Simulation summary

Within HSEsol, RbAgNb4P2S20 (P1) is found to have a theoretical band gap of 2.33 eV.
Within r2SCAN+U, quadruple perovskite EuCu3Fe4O12 is found to have a volume of 10.1 Å³ per atom. Experimentally, EuCu3Fe4O12 (Im-3) has a volume of 9.87 Å³/atom (300 K, diffraction).
Rb2K3InI6 (C2/m) was studied in r2SCAN+rVV10, where its electrons per atom (filled shells, In 5p) equals 0.9, its electrons per atom (filled shells, I 5p) equals 5.7 and its band centre from the valence band top (filled shells, I 5p) equals -1.51 eV.
Dy2Ti3Si4 (P4_12_12) was studied in r2SCAN, where its plasma frequency equals 1.70 eV, its rms Fermi velocity equals 1.82 ×10⁵ m/s, its resistivity times mean free path equals 33.2 ×10⁻¹⁶ Ω m², its lowest plasma frequency equals 1.27 eV, its highest plasma frequency equals 1.88 eV and its resistivity times mean free path along best axis equals 27.7 ×10⁻¹⁶ Ω m².
Within r2SCAN, TiPdGe (Pnma) is found to have a mean Bader charge (Ti) of 1.43 e, a mean Bader charge (Pd) of -0.78 e and a mean Bader charge (Ge) of -0.65 e.
BaCuAsS3 (Pbam) was studied in r2SCAN, where its field gradient Vzz (Cu) equals 2.03 ×10²¹ V/m², its field gradient's asymmetry (Cu) equals 0.42, its quadrupole coupling size (Cu) equals 10.8 MHz and its highest NQR line (Cu) equals 5.56 MHz.
Within PBEsol, Sr2CrNbO6 (C2/m) (remark: not the ground state) is found to have a lowest optical phonon at the zone centre (negative if imaginary) of 40.54 cm⁻¹.
An isolated sheet of Li2HfBr6 (P-31m) (1L) was studied in SevenNet-0+D3(BJ) (machine-learned potential), where its cleavage energy equals 0.19 J/m².